monoclinic Ni₂GeS₃ [No. 9]
functional: HSE06
calculated smallest direct gap: 0.48 eV

ZrTeSe [C2/m]
functional: HSE06
calculated smallest direct gap: 0.44 eV
bandgap calculated with spin–orbit coupling (SOC): 0.00 eV

monoclinic In₃GaN₄ (indium gallium nitride) [No. 8]
functional: HSE06
calculated smallest direct gap: 1.01 eV
bandgap calculated with spin–orbit coupling (SOC): 1.01 eV

hexagonal LiBaAs (lithium barium arsenide) [No. 187]
functional: HSE06
calculated smallest direct gap: 1.22 eV
bandgap calculated with spin–orbit coupling (SOC): 1.20 eV

Ba2BiGa11O20 [Cm]
functional: HSE06
calculated smallest direct gap: 4.96 eV
bandgap calculated with spin–orbit coupling (SOC): 4.61 eV
calculated lowest direct energy gap with spin–orbit effects: 4.61 eV

monoclinic diyttrium trichloride [No. 12]
functional: HSE06
calculated smallest direct gap: 1.32 eV
bandgap calculated with spin–orbit coupling (SOC): 1.22 eV
observed: optical gap 1.14 eV (at room temperature, from optical reflectance, on a pressed powder)

monoclinic Y₂MgMnO₆ (yttrium magnesium manganese oxide) [No. 14]
functional: HSE06
calculated smallest direct gap: 4.22 eV

orthorhombic Sr₂CaH₆ (strontium calcium hydride) [No. 62]
functional: HSE06
calculated smallest direct gap: 4.11 eV

tetragonal RaMn₂P₂ (radium manganese phosphide) [No. 139]
functional: HSE06
calculated smallest direct gap: 1.31 eV
bandgap calculated with spin–orbit coupling (SOC): 1.13 eV

tetragonal HfPO₃N [No. 76]
functional: HSE06
calculated smallest direct gap: 5.03 eV
bandgap calculated with spin–orbit coupling (SOC): 4.94 eV

tetragonal lanthanum(III) sulfide [No. 115], non-spin-polarized
functional: r2SCAN+rVV10
calculated smallest direct gap: 0.98 eV
observed: La2S3 (γ, Th3P4-defect structure, I-43d): optical gap 2.8 eV

Mg2FeI6 [C2/m]
functional: HSE06
calculated smallest direct gap: 3.34 eV
bandgap calculated with spin–orbit coupling (SOC): 3.05 eV

monoclinic SrGeN₂ [No. 15]
functional: r2SCAN
calculated smallest direct gap: 2.90 eV

tetragonal SrSn₃Te₄ (strontium tin telluride) [No. 123]
functional: HSE06
calculated smallest direct gap: 0.53 eV
bandgap calculated with spin–orbit coupling (SOC): 0.27 eV
calculated lowest direct energy gap with spin–orbit effects: 0.27 eV

monoclinic Tl₃Nd₂DyTe₆ (thallium neodymium dysprosium telluride) [No. 12]
functional: HSE06
remark: 4f levels left out
calculated smallest direct gap: 1.73 eV
bandgap calculated with spin–orbit coupling (SOC): 0.82 eV
calculated lowest direct energy gap with spin–orbit effects: 1.53 eV

Mn2As2Se5 [P63/mmc]
functional: r2SCAN+rVV10
calculated smallest direct gap: 1.02 eV

tetragonal Bi₃GdO₄Br₄ [No. 99]
functional: HSE06
calculated smallest direct gap: 3.34 eV
bandgap calculated with spin–orbit coupling (SOC): 2.53 eV

K2TiH2F8 [P21/c]
functional: HSE06
calculated smallest direct gap: 7.03 eV
bandgap calculated with spin–orbit coupling (SOC): 7.02 eV

tetragonal yttrium titanium oxysulfide [No. 139]
functional: HSE06
calculated smallest direct gap: 1.96 eV
bandgap calculated with spin–orbit coupling (SOC): 1.92 eV
observed: band gap 1.9 eV (Ruddlesden-Popper type layered perovskite, tetragonal, powder, UV-vis diffuse reflectance spectroscopy)

rhombohedral CaLa₂IrO₆ (calcium lanthanum iridium oxide) [No. 148]
functional: r2SCAN
calculated smallest direct gap: 0.24 eV

TaSiO4 [P1]
functional: r2SCAN
calculated smallest direct gap: 1.21 eV

triclinic C₅H₇N₅O₆ [No. 2]
functional: HSE06
calculated smallest direct gap: 4.23 eV
bandgap calculated with spin–orbit coupling (SOC): 4.23 eV

triclinic TlSeS₂ [No. 1]
functional: HSE06
calculated smallest direct gap: 1.82 eV
bandgap calculated with spin–orbit coupling (SOC): 1.26 eV
calculated lowest direct energy gap with spin–orbit effects: 1.76 eV

monoclinic C₄H₈N₆ [No. 14]
functional: HSE06
calculated smallest direct gap: 4.36 eV
bandgap calculated with spin–orbit coupling (SOC): 4.30 eV

monoclinic Sc₂Se₂O₁₀Te [No. 14]
functional: r2SCAN
calculated smallest direct gap: 4.33 eV
bandgap calculated with spin–orbit coupling (SOC): 4.27 eV

rhombohedral CaBiB₂O₆ [No. 148]
functional: HSE06
calculated smallest direct gap: 2.23 eV

monoclinic V₂MgO₂F₈ [No. 12]
functional: HSE06
calculated smallest direct gap: 5.42 eV
bandgap calculated with spin–orbit coupling (SOC): 5.42 eV

LiTmO2 [Pnma]
functional: r2SCAN
remark: 4f levels left out
calculated smallest direct gap: 5.53 eV

monoclinic RbCuSe₂O₈ [No. 12]
functional: r2SCAN
calculated smallest direct gap: 1.14 eV

cubic Cs₂ZnMnCl₆ (cesium zinc manganese chloride) [No. 225]
functional: HSE06
calculated smallest direct gap: 3.41 eV

orthorhombic Sr₂Cu₃O₅ (strontium copper oxide) [No. 71]
functional: r2SCAN
calculated smallest direct gap: 0.66 eV

monoclinic MoV₃CaLiO₁₂ [No. 12]
functional: r2SCAN+rVV10
calculated smallest direct gap: 2.80 eV